Simulation summary

Compound	Symmetry	System	experiment	Functional	Result
La2AuAs	Cmcm	-	-	r2SCAN+rVV10	theoretical band gap including spin-orbit coupling 0.00 eV
ZnTeS (S fraction 0.111)	F-43m, #216	random solid solution	-	DFT-HSE06	theoretical band gap including spin-orbit coupling 1.95 eV; theoretical band gap bowing parameter 2.55 eV
intermetallic Cu6Sn5	C2/c, #15	-	band gap 0 eV (metallic, no gap)	DFT-r2SCAN	theoretical band gap including spin-orbit coupling 0.00 eV
YNb0.1Ta0.9O4	C2/c	random alloy	-	DFT-HSE06	theoretical band gap including spin-orbit coupling 5.46 eV
AgSn2TeSe3	R-3m, #166	-	-	DFT-HSE06	theoretical band gap including spin-orbit coupling 0.00 eV
Mg2ScHf3N6 (magnesium scandium hafnium nitride)	C2/m, #12	-	-	DFT-r2SCAN	theoretical band gap including spin-orbit coupling 0.00 eV
ThSbTe	P4/nmm, #129	-	-	DFT-HSE06	theoretical band gap including spin-orbit coupling 0.00 eV
GdNp2O2Se3	I4/mmm, #139	-	-	DFT-r2SCAN	theoretical band gap including spin-orbit coupling 0.00 eV
Zr0.486Ce0.514O2	Fm-3m, #225	random solid solution	-	DFT-HSE06	theoretical band gap including spin-orbit coupling 3.32 eV
Cu2Cd0.875Zn0.125GeS4	Pmn21	random alloy	-	DFT-HSE06	theoretical band gap including spin-orbit coupling 1.68 eV; theoretical band gap bowing parameter 0.01 eV
PbY8Ta3O21	C2	-	-	r2SCANh	theoretical band gap including spin-orbit coupling 1.94 eV; formation energy ΔE_cp relative to the most competing phases 16 meV atom⁻¹